formula	space group	case	method	remark	average volume per atom [Å³/atom]	lab value
Hf7PtBa4Ra4O24	P3m1	-	r2SCAN+rVV10	-	15	-
CoPd	R-3m	at 10 GPa	r2SCAN	-	13	-
Sc2CuNaSe4	Cmcm	-	r2SCAN	-	22	-
Co3O4	Fd-3m	-	revPBE+D3	D3 may have made this false	9	volume 9.43 Å³/atom (301 K, diffraction)
AuPt2Mo	P4/mmm	-	HSE06	-	16	-
AlY2Si2	Immm	-	r2SCAN	-	20	volume 20.17 Å³/atom (diffraction)
B2SeS2	I4_1md	-	r2SCAN	-	16	-
Fe7Ti6	R-3	-	r2SCAN	-	13	-
RuCo5	Cmmm	-	MACE-MPA-0 (machine-learned potential)	-	11	-
ZnNi4Sc5	P4/mmm	-	r2SCAN	-	16	-
Ag3RhLa4	Pmm2	-1.5% biaxial strain parallel to (100)	r2SCAN	-	27	-
NpSc2Cs2Te6	C2/m	-	r2SCAN+rVV10	-	39	-
Cu4MgCaSr2Sb4	C2/m	-	PBEsol	-	23	-
TaP	I4_1md	+1% axial strain in the [001] direction	HSE06	-	16	-
Sc3In2N2	P-3m1	-	r2SCAN	-	16	-
titanite-type CaSi2O5	-	-	r2SCAN	-	10	volume 10.00 Å³/atom (diffraction)
BAsH5Br	Cmc2_1	-	rev-vdW-DF2	-	15	-
Ga2Al2Se3S	P3m1	at 3 GPa	r2SCAN+D3(BJ)	-	22	-
InPd2BaSi	P4/nmm	-	r2SCAN	-	22	-
MoWY2Ge2C	Cm	+3% axial strain in the [001] direction	PET-OMAD-S (machine-learned potential)	-	18	-
AlGaS3	Pnma	-	r2SCAN	-	21	-
Al5Ir3	P2/m	-	r2SCAN	-	16	-
Na2SmSbS4	P2/m	-	r2SCAN	-	23	-
HgSr4F10	I4/m	-	r2SCAN	-	16	-